Simulation summary

Compound	Symmetry	Case	expt.	Functional	Remark	Result
tetragonal Y3Pd5Cu2	P4/mbm, #127	-	-	r2SCAN meta-GGA	-	ε_2 at 3 eV excluding the intraband (Drude) term 9.3; ε_2 at 5 eV excluding the intraband (Drude) term 7.0
trigonal LaMgPt2Al2	P-3m1, #164	-	-	r2SCAN meta-GGA	-	DOS(E_F) (with SOC) 0.54 per eV per atom; cohesive energy per atom with spin-orbit coupling (SOC) 4.86 eV atom⁻¹
Mn5Ga6	C2/m	-	-	r2SCAN meta-GGA	-	Mn phonon band center 178 1/cm; Ga phonon band center 149 1/cm
tetragonal ScHfGa6	P4/mmm, #123	-	-	r2SCAN meta-GGA	metallic, and in good metals electrons carry most of the heat	electronic thermal conductivity from the Wiedemann–Franz law at 300 K 57 W m-1 K-1; bulk/shear modulus ratio 2.71; speed of sound (longitudinal) 4.22 km s⁻¹; S-wave velocity V_S 2.10 km s⁻¹; mean sound velocity v_m 2.36 km s⁻¹; T_D 274 K; minimum lattice thermal conductivity κ_min 0.71 W m-1 K-1
cubic LaPdBi	F-43m, #216	-	Young's modulus = 83 GPa (half-Heusler, polycrystal, spark plasma sintered, PEM)	HSE06+D3	-	rigidity modulus μ of the isotropic aggregate 43.4 GPa; isotropic Young's modulus 112 GPa; ν_iso 0.291; C11 161 GPa; C12 53.6 GPa; C13 53.6 GPa
Fd-3m PrMg2(111) on C2/m MgV2O6(201)	-	-	-	r2SCAN+rVV10	-	d_min (film–substrate) 1.96 angstrom; interfacial dipole -2.74 eV
monoclinic Sr2RuZnO6	C2/m, #12	point defect Al_Zn, 1 in 4	-	HSE06 hybrid DFT	-	total magnetic moment per cell 9 Bohr magnetons; largest single-site spin moment (m_max) 1.768 Bohr magnetons
orthorhombic Pd4Au	Immm, #71	+1% biaxial strain in the (010) plane	-	r2SCAN meta-GGA	-	minimum optical phonon frequency ω_min at the Γ point (imaginary modes negative) 63.57 1/cm
tetragonal La2YCo2B2N3	I4/mmm, #139	-	-	r2SCAN meta-GGA	-	net spin moment 0.00 μB/atom
tetragonal Li2IrPdN	P4/mmm, #123	-	-	r2SCAN meta-GGA	-	EFG tensor eigenvalue V_zz for Li 0.15 ×10²¹ V/m²; absolute value of eQV_zz/h at the lithium nucleus 0.141 MHz; highest pure quadrupole resonance frequency of lithium 0.071 MHz; EFG tensor eigenvalue V_zz for N -4.22 ×10²¹ V/m²; N-site field-gradient asymmetry parameter 0.00
amorphous Ga-doped In2O3 (23 cation % Ga)	-	-	-	r2SCAN+rVV10	a learned potential made the glass	material density 6.605 g/cm3; Young's modulus of elasticity 107.408 GPa; average cation CN 5.450; avg. bond length 2.113 angstrom; formation energy per atom (E_form) -1.827 eV atom⁻¹
monoclinic Ba5Si8O21	Cc, #9	-	-	HSE06 hybrid DFT	-	computed E_gap 6.29 eV
C12H17KO	P21	-	-	r2SCAN+rVV10	-	formation energy -0.23 eV atom⁻¹
orthorhombic Ca2Pd4Al3	Cmce, #64	-	-	r2SCAN meta-GGA	-	free-carrier plasma energy without interband screening 3.78 eV; minimum Drude plasma frequency over polarization directions 3.41 eV; lowest-energy plasmon 12.70 eV; quasi-static Q_LSPR (−ε_1/ε_2) at 633 nm 0.74; percentage of solar radiation absorbed by an opaque slab 33 %; T_lum (film thickness 10 nm) 37 %
monoclinic Mg2ZnS3	Cc, #9	point defect F_S, site 4a at 0.38 0.24 0.62	-	r2SCAN with HSE06 band edges	-	unpaired electron number in the q = +1 state 0.00; unpaired electron number in the q = 0 state 1; unpaired electron number in the q = -1 state 0.00
orthorhombic MnNi3Zn4	Immm, #71	-	-	r2SCAN meta-GGA	-	C44 70.1 GPa; C55 95.2 GPa; C66 110 GPa
tetragonal MgCdS2	P-4m2, #115	-	-	r2SCAN meta-GGA	-	compression modulus 60 GPa
CuTa2O6	P-1	(001) surface, 17.8 Å film	-	HSE06 hybrid DFT	not the ground state	net spin moment 0.11 μB/atom
orthorhombic Ba2OS	Pmn2_1, #31	-	-	r2SCAN+rVV10	-	V/N 26.9 A^3/atom
Sc5AlSb2	I4/mcm	-	-	r2SCAN meta-GGA	-	Sc 3d PDOS at E_F (states/eV/Sc atom) 0.89; Al 3p PDOS at E_F (states/eV/Al atom) 0.18; Sb 5s PDOS at E_F (states/eV/Sb atom) 0.007; Sb 5p PDOS at E_F (states/eV/Sb atom) 0.064
moganite (SiO2)	C2/c	+0.8% biaxial strain in the (010) plane	unstrained SiO2 (C2/c): volume = 12.67 Å³/atom (298 K, diffraction)	non-SCC DFTB (tight binding)	-	V/N 12.8 A^3/atom
monoclinic Gd(SO4)(OH)	P2_1/c, #14	-	-	r2SCAN meta-GGA	-	lattice vibrational free energy at 50 K 116 meV/atom; lattice vibrational free energy at 100 K 114 meV/atom; lattice vibrational free energy at 200 K 106 meV/atom; lattice vibrational free energy at 298 K 91 meV/atom; lattice vibrational free energy at 600 K 17 meV/atom; lattice vibrational free energy at 1000 K -131 meV/atom
monoclinic C14H8CuN8	Cc, #9	-	-	r2SCAN+rVV10	-	modulus of rigidity 3.7 GPa; Young's modulus of elasticity 10.3 GPa; negative ratio of transverse to axial strain 0.39; D_calc 1.75 g/cm3; B 14.9 GPa; universal anisotropy index A^U 2.2
KBeGaCl4	P21/m	-	-	r2SCAN+rVV10	-	electron effective mass along b 1.0 m0; effective electron mass at 6° to the a* axis 2.1 m0; electron effective mass m_e* at 6° from c 3.2 m0